{"compound": "monoclinic PtY4PTe2", "space_group": "P2/m", "method": "r²SCAN+rVV10", "compression modulus [GPa]": 72}
{"compound": "monoclinic CaSrRb2AsP", "space_group": "Pm", "system": "superlattice period 2 + 2", "method": "PBEsol", "compression modulus [GPa]": 22}
{"compound": "rock-salt SnS", "space_group": "Fm-3m", "method": "r²SCAN+rVV10", "compression modulus [GPa]": 61, "expt.": "SnS (Pnma): bulk modulus = 38.68 GPa (polycrystal, 97% dense, ultrasonic speeds)"}
{"compound": "tetragonal Si3Se5S", "space_group": "P4_2/m", "method": "r2SCAN", "compression modulus [GPa]": 8}
{"compound": "tetragonal GaNi5As", "space_group": "P4/mmm", "method": "PBEsol", "compression modulus [GPa]": 195}
{"compound": "rhombohedral NiMn3Hf2", "space_group": "R-3m", "method": "r2SCAN", "compression modulus [GPa]": 113}
{"compound": "orthorhombic Mo2CSi", "space_group": "Imm2", "method": "PBEsol", "compression modulus [GPa]": 291}
{"compound": "monoclinic Ga2Zn2S5", "space_group": "C2", "method": "r²SCAN+rVV10", "compression modulus [GPa]": 53}
{"compound": "cubic Cu4PtZr", "space_group": "F-43m", "method": "r2SCAN", "compression modulus [GPa]": 184}
{"compound": "monoclinic Sc4SiSeS2", "space_group": "P2/m", "method": "PBEsol", "compression modulus [GPa]": 94}
{"compound": "tetragonal Ni15CoMn4", "space_group": "P4/mmm", "method": "PET-OMat-S (machine-learned potential)", "compression modulus [GPa]": 179}
{"compound": "orthorhombic WAs", "space_group": "Pnma", "method": "HSE06", "compression modulus [GPa]": 209}
{"compound": "tetragonal CoRhSr2N", "space_group": "P4/mmm", "method": "MACE-MPA-0 (machine-learned potential)", "compression modulus [GPa]": 56}
{"compound": "rhombohedral indium triphosphide", "space_group": "R-3m", "method": "r2SCAN", "compression modulus [GPa]": 59}
{"compound": "trigonal CrBaSbO6", "space_group": "P312", "method": "r²SCAN+U", "compression modulus [GPa]": 96}
{"compound": "hexagonal AgZnLa2Ge2", "space_group": "P-6m2", "method": "MACE-MPA-0 (machine-learned potential)", "compression modulus [GPa]": 64}
{"compound": "rhombohedral ordered HgSe0.75Te0.25", "space_group": "R3m", "method": "PET-OMat-S (machine-learned potential)", "compression modulus [GPa]": 38}
{"compound": "TaTe3", "space_group": "Cmcm", "method": "r²SCAN+rVV10", "compression modulus [GPa]": 42}
{"compound": "rhombohedral Sc4Sr3O9", "space_group": "R3", "method": "r2SCAN", "compression modulus [GPa]": 133}
{"compound": "tetragonal Ga2La4N", "space_group": "I4/mmm", "method": "PET-MAD-S 1.6 (machine-learned potential)", "compression modulus [GPa]": 54}
{"compound": "orthorhombic Au2CsP", "space_group": "Cmcm", "method": "MACE-MPA-0+D3(BJ) (machine-learned potential)", "compression modulus [GPa]": 28}
{"compound": "tetragonal Bi2ZnTi5", "space_group": "I4/mcm", "method": "r2SCAN", "compression modulus [GPa]": 102}
{"compound": "tetragonal CuCsC2", "space_group": "P4/mmm", "method": "PBEsol", "compression modulus [GPa]": 30}
{"compound": "monoclinic Ta2AgTe4", "space_group": "Pm", "method": "r²SCAN+rVV10", "compression modulus [GPa]": 59}
{"compound": "monoclinic Al3Pd2Ba2", "space_group": "C2/m", "method": "r2SCAN", "compression modulus [GPa]": 58}
{"compound": "tetragonal Sn4Ga3MgBa2", "space_group": "P-4m2", "method": "r2SCAN", "compression modulus [GPa]": 44}
{"compound": "tetragonal Pt2Ba5Ge", "space_group": "I4/mcm", "method": "r2SCAN", "compression modulus [GPa]": 30}
{"compound": "orthorhombic Rh2Mo", "space_group": "Pnma", "method": "r2SCAN", "compression modulus [GPa]": 291}
{"compound": "cubic ZnBi2S4", "space_group": "Fd-3m", "method": "r²SCAN+rVV10", "compression modulus [GPa]": 70}
{"compound": "rhombohedral AgBa2O2F", "space_group": "R-3m", "method": "HSE06", "compression modulus [GPa]": 48}
{"compound": "monoclinic Fe2Tl2Cl7", "space_group": "Cm", "method": "r²SCAN+U+rVV10", "compression modulus [GPa]": 9}
{"compound": "rhombohedral IrY3O6", "space_group": "R-3", "method": "r2SCAN", "compression modulus [GPa]": 104}